First-principles data

At the r²SCAN level, hexagonal HfIn3Sc5 (space group No. 193) shows a magnetic moment of 0.2 μB per atom.

At the r²SCAN level, ZrMo (space group Imma) shows a unscreened plasma energy of free electrons of 5.32 eV, a least unscreened plasma energy over polarisations of 4.42 eV, a lowest plasmon of 11.06 eV, a sunlight absorbed by an opaque piece of 38 %, a daylight through a 10 nm film of 17 % and a width of hyperbolic range of 0.00 eV.

According to DD-RSH-CAM, Se vacancy in Ag2Ga2SeS3 (space group C2) has a transition level above valence band (+2/0) of 1.26 eV, a transition level below conduction band (+2/0) of 1.28 eV, a transition level above valence band (0/-1) of 1.89 eV, a transition level below conduction band (0/-1) of 0.65 eV, a transition level above valence band (-1/-2) of 2.36 eV and a transition level below conduction band (-1/-2) of 0.18 eV.

At the r2SCAN+rVV10 level, (NO)(PF5)(PF6) (space group P1) shows a volume of 13 Å³ per atom.

According to r²SCAN, tetragonal Cd2Cl2F4InTl (space group No. 107) (at p = 1 GPa) has a lowest optical phonon at the zone centre (negative if imaginary) of 42.96 cm⁻¹, a mean electronic relative permittivity of 3.501 and a long-wavelength refractive index (mean over directions) of 1.871.

According to r²SCAN, a substitutional Y impurity at the La site (Y_La) in orthorhombic La2Pd4Sb3Sc (space group No. 21) (1 out of 6) has a lattice constant a of 6.289 Å, a lattice constant b of 6.291 Å, a lattice constant c of 11.40 Å, a mean distance from the doped site to its 17 nearest neighbours of 3.537 Å and a change in volume per atom of -0.720 %.

According to r2SCAN+rVV10, monoclinic S3Y2 (space group No. 15) has an energy above hull of 45 meV/atom, a cohesive energy of 5.97 eV/atom and a density of 3.57 g/cm³. When S3Y2 (P21/m) is measured, the cohesive energy is 5.91 eV per atom (heats of formation). When S3Y2 (δ, P21/m) is measured, the density is 3.87 g/cm³.

At the r²SCAN level, rhombohedral Cd3InLa4 (space group No. 166) shows a magnetic moment of 0.2 μB per atom.

According to PBEsol, cubic AlNi4U (space group No. 216) ((001) plane strained biaxially by +3%) has a volume of 13 Å³ per atom.

According to r²SCAN, monoclinic CSi3 (space group No. 12) has a density of 2.658 g/cm³, a mean distance to the nearest neighbour of 1.962 Å, a lattice constant a of 11.61 Å, a lattice constant b of 3.423 Å, a lattice constant c of 6.154 Å and a β of the conventional cell of 100.4 °.

According to r2SCAN+U, monoclinic Fe5O12Si3 (space group No. 9) has an other spins edge below the valence band top of 0.05 eV and an other spins edge above the conduction band bottom of 0.05 eV.

At the PET-OMat-S (machine-learned potential) level, tetragonal HgNScZr2 (space group No. 123) shows a lowest optical phonon at the zone centre (negative if imaginary) of 102.7 cm⁻¹.

According to LDA, B2CTe (space group I-42d) has a lowest optical phonon at the zone centre (negative if imaginary) of 175.8 cm⁻¹.

At the PET-OMat-S+D3(BJ) (machine-learned potential) level, wurtzite AlN ((10-10) plane strained biaxially by -2.4%) shows a volume of 10 Å³ per atom. Experimentally, unstrained AlN (P63mc) has a volume of 10.43 Å³/atom (diffraction).

According to r2SCAN+U+rVV10, trigonal Br14K6Mn3 (space group No. 143) has a formation energy of -1.5 eV per atom.

According to r2SCAN+rVV10, amorphous Sb29Ge9Te62 (remark: a learned potential made the glass; this method failed its lab check; its conductivities tend to be low) has a Allen-Feldman thermal conductivity (600 K) of 0.157 W/(m K).